DFT results

At the PET-OMAD-S (machine-learned potential) level, LaScAs2 in P4/mmm shows a Hill shear modulus of 28.37 GPa, a VRH-averaged elastic modulus E of 74.14 GPa, a highest Γ-point phonon frequency of the simulation cell of 204.3 cm⁻¹, a ΔE_mix vs. Fm-3m ScAs and Fm-3m LaAs of 146.4 meV atom⁻¹, a VRH Poisson's ratio of 0.307 and a polycrystalline longitudinal sound velocity of 4.279 km s⁻¹.
According to r2SCAN, TiGeO4 in P21/c has an atomic volume of 9.9 Å^3/atom.
According to PBE+D3(BJ), monoclinic CdCaBr4 in P2/m (uniaxial strain ε = -1.5% along [001]) has a static dielectric constant of 7.0.
At the PBEsol level, tetragonal Cd3Hf in I4/mmm shows a phonon resistivity ρ_ph perpendicular to c at T = 300 K of 34.52 uOhm cm, a ρ_ph(300 K) along c of 37.28 uOhm cm, a dimensionless electron–phonon coupling λ_el-ph of 0.692 and a 300 K electron mean free path of 4.077 nm.
At the LAK level, A15 V3Si in Pm-3n (remark: doubtful: it includes the strain energy of another functional's geometry) shows a formation energy per atom of -0.46 eV per atom. As measured, it has a formation enthalpy of -185.6 kJ/mol (powder, calorimetry).
At the vdW-DF2 level, Pt3Ni2 in P-3m1 shows an atomic volume of 16.5 Å^3/atom.
At the PET-OMAD-S (machine-learned potential) level, trigonal SnAuPdSb in P3m1 shows a min. optical phonon freq. at Γ (imag. as negative) of 66.09 cm⁻¹.
According to PET-OMat-S (machine-learned potential), gamma-TiCu in P4/nmm (+3% biaxial strain in the (001) plane) has an energy difference ΔE with respect to the unstrained lattice of 13.95 meV atom⁻¹ and an avg. in-plane stress (+ = tension) of 5.307 GPa.
According to PBEsol, an orthorhombic Nb2CN(1 0 0) slab in Imm2 (6.0 Å thick) has an E_surf of 3.04 J/m^2.
At the r2SCAN level, rhombohedral TaCu3Te3Se in R3m (remark: without LO-TO splitting) shows an ω_max(Γ) of 268 cm⁻¹.
According to r2SCAN, cubic Os2RbO6 in Fd-3m has a ρ_calc of 7.19 g/cm^3, a cohesive energy of 5.12 eV per atom and a D(E_F) of 0.29 per eV per atom.
According to PBEsol, Ag2InAu in P4/mmm has a ρ(300 K) of 6.1 uOhm cm.
At the PBE+D3(BJ) level, a 2D sheet of rhombohedral YLaGeI2 in R3m (3 layers thick) shows a cleavage energy E_cl of 0.26 J/m^2.
According to PBE, monoclinic Nb3S5 in Cm has an atomic volume of 19.1 Å^3/atom.
According to r2SCAN, orthorhombic Al3Co8B6 in Cmmm has a formation energy per atom of -0.32 eV per atom.
According to r2SCAN+U, hexagonal InFeO3 in P63/mmc has a formation energy per atom of -1.81 eV per atom.
At the PET-OMAD-S (machine-learned potential) level, trigonal PdK2C2 in P-3m1 shows a mean κ_lat (T = 300 K) of 5.500 W m⁻¹ K⁻¹, a κ_L perpendicular to c at 300 K of 1.746 W m⁻¹ K⁻¹, a κ_L,c(300 K) of 13.01 W m⁻¹ K⁻¹ and a directionally averaged lattice thermal conductivity at 300 K without isotope scattering of 5.724 W m⁻¹ K⁻¹.
At the r2SCAN+rVV10 level, scheelite-type CaSeO4 shows a formation energy per atom of -1.88 eV per atom. In experiments on CaSeO4 (phase not stated), the formation enthalpy is -265.25 kcal/mol (298 K).
According to r2SCAN, cubic Ru2MoSc in Fm-3m has an atomic volume of 15.3 Å^3/atom.
At the r2SCAN level, Hf2InN in P63/mmc shows a ρ_calc of 12.05 g/cm^3, a signed distance to the hull of all other phases (positive above) of -27 meV atom⁻¹, a cohesive energy of 6.11 eV per atom and a D(E_F) of 0.36 per eV per atom.
At the PBE level, rhombohedral Ga2CaP2 in R-3m shows an atomic volume of 21.5 Å^3/atom.
At the mBJ level, ilmenite TiCdO3 shows a calculated VBM–CBM gap of 4.26 eV. In the lab, TiCdO3 (R-3) shows a band gap of 4.0 eV (film, 151.04 nm, UV-Vis transmission).
According to rev-vdW-DF2, a 2D sheet of monoclinic PtSnSSe3 in Pm (2 layers thick) has a calculated min. direct gap of 1.054 eV.
According to r2SCAN+U+rVV10, orthorhombic VOI2 in Imm2 has a formation energy per atom of -1.16 eV per atom.